Simulation summary

We ran r²SCAN+rVV10 on Na4MgBr6 in Cc and found that its average volume per atom is 30.6 Å³ per atom.
When Th2RhI2 in C2/m is calculated with r²SCAN+rVV10, the average volume per atom is 33.4 Å³ per atom.
When mercuric selenide (HgSe) in R3m is calculated with DFT (r2SCAN), the average volume per atom is 29.7 Å³ per atom. Experiment gives HgSe (F-43m) a volume of 27.98 Å³/atom (diffraction).
When AuFeSr2S4 in Pccm is calculated with DFT (r2SCAN), the average volume per atom is 26.6 Å³ per atom.
When Mo5Cs2O16 in C2/c is calculated with DFT (r2SCAN), the average volume per atom is 15.9 Å³ per atom. Measurements on it find a volume of 15.62 Å³/atom (diffraction).
We ran DFT (r2SCAN) on Ni5Fe3 in R-3m ((0001) plane strained biaxially by +0.8%) and found that its average volume per atom is 11.1 Å³ per atom.
We ran DFT (r2SCAN) on Fe2Ni3 in P4/mmm and found that its average volume per atom is 11.0 Å³ per atom.
When BaYAgS3 in Cmcm is calculated with DFT (r2SCAN), the average volume per atom is 24.4 Å³ per atom.
We ran DFT (r2SCAN) on Ni2AgIn3 in Cmmm and found that its average volume per atom is 18.7 Å³ per atom.
We ran DFT (r2SCAN) on CoNi2PdAl4 in R-3m and found that its average volume per atom is 12.4 Å³ per atom.
We ran r²SCAN+rVV10 on CdPb2Br6 in P-31m and found that its average volume per atom is 33.4 Å³ per atom.
We ran r²SCAN+rVV10 on Pd2Te3S in P6_3mc and found that its average volume per atom is 22.9 Å³ per atom.
When VZnAgO4 in I-4 is calculated with PET-OMAD-S (machine-learned potential), the average volume per atom is 14.9 Å³ per atom.
We ran r²SCAN+rVV10 on α-BaSnP2O8 and found that its average volume per atom is 13.9 Å³ per atom. When it is measured, the volume is 14.13 Å³/atom (293 K, diffraction).
When WAlO4 in C2/m is calculated with MACE-MPA-0+D3(BJ) (machine-learned potential) (remark: doubtful), the average volume per atom is 10.5 Å³ per atom. Experiment gives it a volume of 9.78 Å³/atom (diffraction).
We ran HSEsol on Zn3Ga4Ge6N14 in P3 and found that its average volume per atom is 11.4 Å³ per atom.
We ran DFT (PBEsol) on Mo6BaKS6 in P-6 and found that its average volume per atom is 20.0 Å³ per atom.
We ran DFT (PBEsol) on AgBa2SbO6 in I4/m (uniaxial strain ε = -2.4% along [001]) and found that its average volume per atom is 14.2 Å³ per atom.
We ran hybrid DFT (HSE06) on ZrBi3AuNa2S8 in C2/m and found that its average volume per atom is 24.7 Å³ per atom.
When Sc4HO3 in Pm-3m is calculated with DFT (r2SCAN), the average volume per atom is 11.1 Å³ per atom.
When Cu2CdO4 in Fd-3m is calculated with DFT (r2SCAN), the average volume per atom is 11.4 Å³ per atom.
We ran DFT (r2SCAN) on FeHf2B2 in P4/mbm and found that its average volume per atom is 12.2 Å³ per atom.
When RhIrSrS6 in P312 is calculated with DFT-LDA, the average volume per atom is 19.4 Å³ per atom.
When SnPdRhMn in I-4m2 is calculated with DFT (r2SCAN), the average volume per atom is 15.8 Å³ per atom.
We ran SCAN on TiSiC2 in P-4m2 (uniaxial strain ε = +2.4% along [100]) and found that its average volume per atom is 11.9 Å³ per atom.
When Ag8Se in I4/mmm is calculated with DFT (r2SCAN), the average volume per atom is 17.8 Å³ per atom.
We ran DFT (r2SCAN) on SrAgPoF in P4/nmm and found that its average volume per atom is 24.0 Å³ per atom.
We ran PET-OMat-S (machine-learned potential) on fluorite-type Sn2Pt in Fm-3m ((111) plane strained biaxially by -1.5%) and found that its average volume per atom is 23.3 Å³ per atom. As measured, unstrained Sn2Pt (Fm-3m) has a volume of 22.19 Å³/atom (diffraction).
When AlY in Cmcm is calculated with DFT (r2SCAN), the average volume per atom is 23.5 Å³ per atom.
When a random alloy of Ru0.75Ir0.25O2 in P42/mnm is calculated with DFT (r2SCAN), the average volume per atom is 10.5 Å³ per atom.
We ran PET-OMat-S (machine-learned potential) on IrFeV4Ta2 in Pm (uniaxial strain ε = +0.5% along [010]) and found that its average volume per atom is 14.5 Å³ per atom.
When NbTi2B6 in P6/mmm is calculated with DFT (r2SCAN), the average volume per atom is 8.8 Å³ per atom.